{"compound": "hexagonal Si2W", "system": "uniaxial [11-20] strain of +0.8%", "method": "r2SCAN", "average volume per atom [Å^3/atom]": 13.4, "measured": "unstrained Si2W (I4/mmm): volume = 13.48 Å³/atom (diffraction)"}
{"compound": "Ra2AcIrO6", "space_group": "C2/m", "method": "r2SCAN", "Curie temperature TC [K]": 250, "magnetic transition temperature (MFA) [K]": 317, "ΘCW [K]": 317, "magnon bandwidth [meV]": 111}
{"compound": "intermetallic TiV5Pt2", "space_group": "P-4m2", "method": "r2SCAN", "Ti 3d partial density of states at the Fermi level per eV per Ti atom": 0.42, "V 3d partial density of states at the Fermi level per eV per V atom": 1.07, "Pt 5d partial density of states at the Fermi level per eV per Pt atom": 0.29}
{"compound": "SrSnSeTe", "space_group": "Pmm2", "method": "SevenNet-0 (machine-learned potential)", "E_f [eV per atom]": -1.10}
{"compound": "Br3HTl2", "space_group": "C2/c", "method": "r2SCAN+rVV10 shifted to the HSE06 gap", "long-wavelength refractive index": 2.18, "high-frequency relative permittivity": 4.74, "index of refraction at 589 nm": 2.28, "zero-frequency electronic birefringence Δn(0)": 0.194, "birefringence at 589 nm": 0.219, "constringence": 15}
{"compound": "francium tungsten fluoride Fr2WF7", "space_group": "C2/c", "method": "r2SCAN+U", "VB1–VB2 splitting in the spin channel of the VBM [eV]": 0.00, "absolute VBM↑–VBM↓ separation [eV]": 2.44}
{"compound": "cesium platinum sulfide CsPtS2", "space_group": "Cmcm", "method": "r2SCAN+rVV10", "average volume per atom [Å^3/atom]": 35.6}
{"compound": "mercury thallium oxide Hg3Tl4O2", "space_group": "C2/m", "method": "r2SCAN+rVV10", "electronic density of states N(EF) with SO coupling [per eV per atom]": 0.03}
{"compound": "intermetallic PaCo2Al", "space_group": "Fm-3m", "method": "r2SCAN", "E_f [eV per atom]": -0.28}
{"compound": "intermetallic Ba2MgAu", "space_group": "P3m1", "method": "PBEsol", "min. optical phonon freq. at Γ (imag. as negative) [cm^-1]": 39.01, "phonon-limited basal-plane resistivity at room temperature [μΩ cm]": 87.83, "e-ph resistivity at room temperature (I ∥ c) [μΩ cm]": 102.6, "λep": 0.532, "mean free path of electrons at room temperature [nm]": 2.800}
{"compound": "olivine GeMn2S4 (1 1 0) surface", "system": "terminated by 2 S over GeS2", "method": "r2SCAN", "local magnetic moment of the topmost Mn atoms [Bohr magnetons]": 4.21}
{"compound": "Ba2InBiSb", "space_group": "P21/m", "method": "HSE06", "calculated band gap with SOC [eV]": 0.00}
{"compound": "LaSF (001)/Te (10-10) heterostructure", "method": "r2SCAN+rVV10 with HSE06 band edges", "ΔEv (LaSF relative to Te) [eV]": -1.93, "ΔEc (LaSF relative to Te) [eV]": 0.0152}
{"compound": "bismuth gold oxide BiAu3O6", "space_group": "C2/m", "method": "r2SCAN", "frequency of the strongest IR mode [cm^-1]": 656, "IR intensity of the most intense mode [km/mol]": 1736, "sum of IR intensities [km/mol]": 4829, "frequency of the highest polar LO mode [cm^-1]": 703}
{"compound": "SrLa2P", "space_group": "R3m", "method": "r2SCAN+rVV10", "R(450 nm) [%]": 25, "R(550 nm) [%]": 35, "R(633 nm) [%]": 43, "R(650 nm) [%]": 44}
{"compound": "B2BeH6", "space_group": "Ibam", "method": "HSE06", "calculated minimum direct energy gap [eV]": 6.57, "calculated band gap with SOC [eV]": 6.51}
{"compound": "C20H16FeN6O10", "space_group": "P-1", "method": "r2SCAN+rVV10", "minimum iron–oxygen bond distance d_min [Å]": 2.07}
{"compound": "PtPdGeSi", "space_group": "Pm", "method": "WC", "electronic density of states near the Fermi level (within about 0.2 eV) [states/eV per atom]": 0.262}
{"compound": "CoPa2S6", "space_group": "P21/c", "method": "r2SCAN", "electron occupation of the 3d subshell per cobalt atom": 7.7, "VBM-referenced center of mass of the occupied Co 3d partial DOS [eV]": -1.78, "electron occupation of the 6d subshell per protactinium atom": 2.7, "electron occupation of the 5f subshell per protactinium atom": 1.7, "VBM-referenced center of mass of the occupied Pa 5f partial DOS [eV]": -2.08, "electron occupation of the 3p subshell per sulfur atom": 4.3}
{"compound": "yttrium ruthenium antimonide YRuSb2", "space_group": "P4/nmm", "method": "r2SCAN", "interband part of Im ε(ω) at a photon energy of 0.5 eV": 85, "interband part of Im ε(ω) at a photon energy of 0.75 eV": 63, "interband part of Im ε(ω) at a photon energy of 1 eV": 36, "interband part of Im ε(ω) at a photon energy of 1.25 eV": 22, "interband part of Im ε(ω) at a photon energy of 1.5 eV": 22, "interband part of Im ε(ω) at a photon energy of 2 eV": 15}
{"compound": "Ag7SeTe3", "space_group": "Cm", "system": "neutral vacant silver site (site 5 of 5), 33-atom cell, chemical potentials of the pure elements", "method": "HSE06", "remark": "doubtful: it includes the strain energy of another functional's geometry", "defect formation energy [eV]": 0.51}
{"compound": "CrPSSe3", "space_group": "C2/m", "method": "r2SCAN+rVV10", "calculated minimum direct energy gap [eV]": 0.79}
{"compound": "intermetallic CaPt4Zn4", "space_group": "P42/nmc", "method": "r2SCAN", "Zn quadrupolar coupling magnitude [MHz]": 24.9, "highest Zn NQR frequency [MHz]": 6.94}
{"compound": "zirconium cobalt silicide ZrCoSi2", "space_group": "Immm", "method": "r2SCAN", "real permittivity ε′ at 633 nm": 14, "imaginary part of the relative permittivity at 633 nm": 19}